First-principles data

MgZnO2 (R-3m), temperature: 300; DFT-r2SCAN; lattice thermal conductivity along the c axis at room temperature (BTE, r2SCAN) 9.97 W m⁻¹ K⁻¹
wakefieldite (YVO4), temperature: 300; DFT-r2SCAN; lattice thermal conductivity along the c axis at room temperature (BTE, r2SCAN) 11.47 W m⁻¹ K⁻¹ [measured: thermal conductivity = 12.1 W/(m K) (along c, 295 K, quasi-one-dimensional flash method)]
cubic Sr2HgSn (Fm-3m, cubic), temperature: 300; DFT-r2SCAN; lattice thermal conductivity along the c axis at room temperature (BTE, r2SCAN) 0.85 W m⁻¹ K⁻¹